Simulation summary

crystal	symmetry	system	theory	remark	result	lab value
C22H22CuN8O4	P-1	-	r2SCAN+rVV10	-	number of 3d electrons per copper atom in filled states 9.3; Cu 3d-band center vs. VBM (occupied states) -2.70 eV; number of 2p electrons per carbon atom in filled states 2.6; C 2p-band center vs. VBM (occupied states) -5.87 eV; number of 2p electrons per oxygen atom in filled states 4.0; O 2p-band center vs. VBM (occupied states) -5.84 eV	-
CuSe2	Pnnm	-	r2SCAN	-	formation energy -0.1 eV/atom	formation enthalpy = -43.1 kJ/mol (at 298 K, by calorimetry)
C4H4TlI3N2	P-1	-	LDA	doubtful	harmonic mean of the directional hole effective masses 3.001 m₀	-
La4Pd3Si	Pmm2	-	r2SCAN	-	La 5d contribution to N(EF) in states per eV per La atom 0.92; La 4f contribution to N(EF) in states per eV per La atom 0.095; Pd 4d contribution to N(EF) in states per eV per Pd atom 0.10; Si 3p contribution to N(EF) in states per eV per Si atom 0.28	-
ScTe2	Immm	-	r2SCAN+rVV10	-	N(EF) 0.28 per eV per atom	-
CaRu2Zn3	P6/mmm	-	r2SCAN	-	formation energy -0.1 eV/atom	-
LiBi2AsTe2	P-3m1	-	r2SCAN+rVV10	-	density 7.42 g/cm^3; formation energy with respect to competing phases 35 meV atom⁻¹; energy of cohesion 2.85 eV/atom	-
SnBiP2	R-3m	-	r2SCAN	-	Sn 5s contribution to N(EF) in states per eV per Sn atom 0.23; Sn 5p contribution to N(EF) in states per eV per Sn atom 0.14; Bi 6s contribution to N(EF) in states per eV per Bi atom 0.047; Bi 6p contribution to N(EF) in states per eV per Bi atom 0.31; P 3p contribution to N(EF) in states per eV per P atom 0.39	-
ZnCrSnS4	Imma	-	r2SCAN	-	fractional change in magnetic moment per fractional change in volume 0.95; bulk modulus (K) 75.4 GPa	-
P213 PtAl(111) on F-43m BAs(111)B, fit 3	-	-	r2SCAN+rVV10 with HSE06 band edges	this method failed a lab check: a barrier's change between two metals on one substrate	ΦBn 1.48 eV; ΦBp 0.270 eV	-
Lu2WO6	P2/c	-	r2SCAN	-	me* at 22° from a 2.5 m₀; electron effective mass at 22° from the normal to the ab plane 4.5 m₀; electron effective mass along the b axis 12 m₀	-
Fe4Ni5	-	thin film exposing the (100) face, around 11 Å thick, {110} surface in the parent cubic setting	mBEEF	-	work function 4.1 eV	-
RbNa2CrH6	Pnnm	-	r2SCAN shifted to the HSE06 gap	-	refractive index extrapolated to infinite wavelength 1.75; electronic contribution to the dielectric constant 3.07; RI at 589 nm 1.80; long-wavelength refractive-index anisotropy 0.006; birefringence at 589 nm 0.006; constringence 21	-
BaGa2GeSe6	P1	-	r2SCAN+rVV10	-	Vzz at the Ba nucleus 1.27 ×10²¹ V/m²; barium electric field gradient (EFG) asymmetry parameter 0.78; Ba quadrupolar coupling constant CQ (absolute value) 7.23 MHz; max. NQR freq. (Ba) 3.97 MHz; Vzz at the Ge nucleus 1.03 ×10²¹ V/m²; germanium electric field gradient (EFG) asymmetry parameter 0.54	-
CsTlIn2I4	P2/m	ε_[010] = +1%, uniaxial	PBEsol	without LO-TO splitting	highest Γ-point phonon frequency 82 cm^-1	-
FeAl2S4	I-42m	-	r2SCAN	-	basal-plane hole effective mass 19 m₀; hole mass parallel to the c-axis 9.3 m₀	-
wurtzite ZnO	P63mc	Li on Zn's site next to Si on Zn's site	HSE06	shallow levels aren't counted	charge state stable across the entire band gap 1 e	-
NdPd2O4	I41/a	-	r2SCAN	-	elastic modulus c11 191 GPa; elastic modulus c12 130 GPa; elastic modulus c13 130 GPa; elastic modulus c33 348 GPa; elastic modulus c44 57.9 GPa; elastic modulus c66 62.4 GPa	-
B6O	R-3m	at 300 K	r2SCAN	-	lattice contribution to the thermal conductivity parallel to a 270 W/(m·K); b-axis lattice thermal conductivity 270 W/(m·K); lattice part of the thermal conductivity along c 200 W/(m·K)	-
Ga2SnTe	I-42d	-	r2SCAN+rVV10	-	average on-site force constant of Ga 112 N/m; average on-site force constant of Sn 153 N/m; average on-site force constant of Te 104 N/m	-
CsTl(SeH)2	I4/m	-	r2SCAN+rVV10	-	average atomic basin volume of cesium from Bader analysis 34.8 Å³; average atomic basin volume of thallium from Bader analysis 33.9 Å³; average atomic basin volume of hydrogen from Bader analysis 7.4 Å³; average atomic basin volume of selenium from Bader analysis 34.4 Å³	-
Sr(BF4)2	P-3m1	-	r2SCAN+rVV10	-	dE_g/dP 111 meV/GPa; theoretical band gap volume deformation potential -2.87 eV; theoretical volume deformation potential of the minimum direct band gap -4.01 eV; bulk modulus (K) 25.8 GPa	-
6H-SrIrO3	C2/c	neutral Ir vacancy, site 8f at 0.02 0.34 0.15, Ir-rich	r2SCAN	-	E_f 0.6 eV	-
La4Ag3Sn	I4/mmm	-	r2SCAN	-	bulk modulus 54 GPa	-